DFT-r2SCAN predicts that K3VO(CO3)(O2)2 [Cm] has a Fröhlich α (electrons) of 15.8, an α_h of 23.1 and a ⟨ħω_LO⟩ of 33 meV.
DFT-r2SCAN predicts that GdBe3As3 [R-3] has a mean combined spin moment of each Gd atom and the polarization it induces of 7 μ_B.
DFT-r2SCAN gives CaPuO4 [R-3m, no. 166] a magnetization of 0.31 T.
DFT-HSE06 predicts that NiPdAg2O4 [P2/m, no. 10] has a conduction-band effective mass of 0.60 m_0.
v2-sregTM predicts that ZrSnO4 [I-4m2, no. 119] has a computed band-gap energy of 3.59 eV.
r2SCAN+rVV10 predicts that Sr8Ag2P [C2/m, no. 12] has a P magnetic moment of 0.03 μ_B.
r2SCAN+rVV10 gives TlPbInBr6 [P-31c] an electric field gradient (EFG) V_zz at thallium nuclei of 0.83 ×10²¹ V/m², an EFG asymmetry parameter η at the Tl site of 0.00, an electric field gradient (EFG) V_zz at lead nuclei of 5.16 ×10²¹ V/m², an EFG asymmetry parameter η at the Pb site of 0.00, an electric field gradient (EFG) V_zz at indium nuclei of -0.43 ×10²¹ V/m² and an EFG asymmetry parameter η at the In site of 0.00.
r2SCAN+rVV10 gives Pr(NO3)3·6H2O [P-1, no. 2] a conduction-band effective mass of 23.00 m_0.
DFT-r2SCAN predicts that SrNiIrAs2 [I-4m2, no. 119] has a magnetic moment per atom of 0.20 μB per atom.
r2SCAN+rVV10 gives C4O4N4Cl2 [P21/c, no. 14] a carbon 2p occupation number per atom of 2.1, a mean energy of the filled carbon 2p states measured from the valence band edge of -5.95 eV, an oxygen 2p occupation number per atom of 4.1, a mean energy of the filled oxygen 2p states measured from the valence band edge of -4.56 eV, a nitrogen 2p occupation number per atom of 2.6 and a mean energy of the filled nitrogen 2p states measured from the valence band edge of -6.28 eV.
DFT-PBEsol gives InCu3O2 [R-3m, no. 166] (at 15 GPa) an a of 5.315 Å, a calculated density of 7.168 g/cm^3, an average nearest-neighbour interatomic distance of 1.884 Å and a volumetric strain of -15.33 %.
DFT-HSE06 gives In incorporated on the Al sublattice in LuAuAl [P31m, no. 157] (1 in 9) (remark: doubtful: it includes the strain energy of another functional's geometry) a substitutional energy of 0.25 eV.
DFT-r2SCAN gives Pt5AlSi [P4/mmm, no. 123] (remark: metallic, and in good metals electrons carry most of the heat) a Pugh ratio (K/G) of 2.56, a longitudinal wave velocity of 4.72 km/s, a transverse elastic wave velocity v_t of 2.39 km/s, a Debye sound velocity v_D of 2.68 km/s, a Debye temp. of 323 K and a theoretical minimum κ_L of 0.87 W/mK.
r2SCAN+D3(BJ) gives 1T-vanadium(IV) sulfide (remark: without LO-TO splitting) a highest-frequency Γ mode without LO–TO splitting of 397 cm⁻¹. In the lab, it shows a highest zone-centre phonon of 390 cm⁻¹ (powder, 5 K, far-infrared absorption in a CsI pellet).
DFT-r2SCAN predicts that ScAl2CON [R-3m, no. 166] (at 600 K) has a phonon thermal conductivity in the a direction inside one 100 nm grain of 10 W/mK, a lattice thermal conductivity along the b axis within a single 100 nm grain of 10 W/mK and a lattice thermal conductivity κ_L of an individual 100 nm crystallite along the c axis of 5.4 W/mK.
DFT-r2SCAN gives Ag6ZnF12 [R-3, no. 148] a density of states at the Fermi level of 0.36 per eV per atom.
DFT-r2SCAN gives MgZr [P4/nmm, no. 129] a ΔE_f of -0.02 eV per atom.
DFT-r2SCAN predicts that LuAlSi [Cmcm, no. 63] has a plasma energy ħω_p along a of 5.4 eV, a b-axis plasma energy of 3.4 eV and a plasma frequency ω_p along c of 4.5 eV.
Boltzmann equation in the hybrid HSE06, with Cd's mass set to 24.3 gives CdSiN2 [Pna21, no. 33] (temperature: 300, mass of: Cd, mass: 24.3) a κ_C/(κ_P + κ_C) at room temperature (phonon BTE, HSE06, mass substitution on one element) of 0.76 %, a HSE06-BTE ratio of four-phonon to total scattering for heat-conducting modes at room temperature, with the mass of one atomic species altered of 2.7 %, a Λ_50% of κ_L accumulation (300 K, BTE, HSE06, one element's mass changed) of 223.5 nm, a κ_L along a at room temperature (HSE06 BTE, one element's mass changed) of 37.58 W/mK, a lattice thermal conductivity along the b axis at room temperature from the Boltzmann transport equation in HSE06 with the atomic mass of one element changed of 44.43 W/mK and a κ_lat,c (300 K, BTE, HSE06, mass substitution on one element) of 44.50 W/mK.
DFT-r2SCAN gives K5Li2EuF10 [Pnma] (at 300 K) a frequency at 50% cumulative lattice thermal conductivity of 45 cm⁻¹ and a frequency at 90% cumulative lattice thermal conductivity of 121 cm⁻¹.
DFT-r2SCAN gives Sr4ZnGa2 [I4/mmm, no. 139] (remark: metallic, and in good metals electrons carry most of the heat) a Pugh ratio (K/G) of 1.44, a longitudinal wave velocity of 3.58 km/s, a transverse elastic wave velocity v_t of 2.15 km/s, a Debye sound velocity v_D of 2.38 km/s, a Debye temp. of 220 K and a theoretical minimum κ_L of 0.42 W/mK.
DFT-HSE06 gives WC-type tantalum(IV) carbide a stiffness matrix element C13 of 133.3 GPa, a stiffness matrix element C33 of 836.8 GPa, a stiffness matrix element C44 of 80.24 GPa, a Hill-averaged Poisson ratio of 0.295, a polycrystalline longitudinal sound velocity of 6.057 km/s and a S-wave velocity of the polycrystalline material of 3.269 km/s. When TaC (Fm-3m) is measured, the Poisson's ratio is 0.24 (experiment of Brown et al. 1966).
DFT-r2SCAN predicts that SbB3N4 [Amm2, no. 38] has a V/N of 12.4 Å^3/atom.
DFT-r2SCAN gives PdPt12Cu3 [P4/mmm] a ΔE_f of -0.12 eV per atom.
DFT-HSE06 predicts that Zn3Mn9O16 [P-4m2, no. 115] has a computed band-gap energy of 2.77 eV.
r2SCAN+rVV10 gives the Im-3m V(100)/Pnma SrZrO3(010) interface a smallest cross-interface atomic separation of 1.95 Å and an interface dipole (ID) of 1.20 eV.
DFT-r2SCAN predicts that Sc6ZrSn [P4/mmm, no. 123] has a density of states at the Fermi level of 0.88 per eV per atom.
DFT-r2SCAN gives Zr3NiRu2 [P4/mmm, no. 123] a shortest Zr–Ni bond length of 2.79 Å and a shortest Zr–Ru bond length of 2.82 Å.
r2SCAN+U predicts that SrMgNiF6 [P-31c] (at 300 K) has a median mean free path of heat-carrying phonons of 23 nm, a median group velocity of heat-carrying phonons of 2.8 km/s and a median phonon lifetime (heat-carrying modes) of 7.5 ps.
DFT-r2SCAN gives β-LiSn a shear elastic modulus of 18.8 GPa, a Young's modulus E of 48.7 GPa, a Poisson's ratio (μ) of 0.29, a calculated density of 4.94 g/cm^3, a bulk modulus of elasticity of 39.3 GPa and a universal anisotropy factor A_U of 1.1.
r2SCAN with HSE06 band edges gives a S-on-Zn antisite in Zn4Se3S [P-43m, no. 215] (in the growth that favours it most) an E_f(q = +2, E_F = E_VBM) of 1.90 eV, an E_f(q = +1, E_F = E_VBM) of 1.93 eV, an E_f(q = 0, E_F = E_VBM) of 2.39 eV, an E_f(q = -1, E_F = E_VBM) of 4.09 eV and an E_f(q = -2, E_F = E_VBM) of 5.80 eV.
DFT-r2SCAN predicts that BaPdPtAu3 [P-6m2, no. 187] has a computed E_gap with SO coupling of 0.00 eV.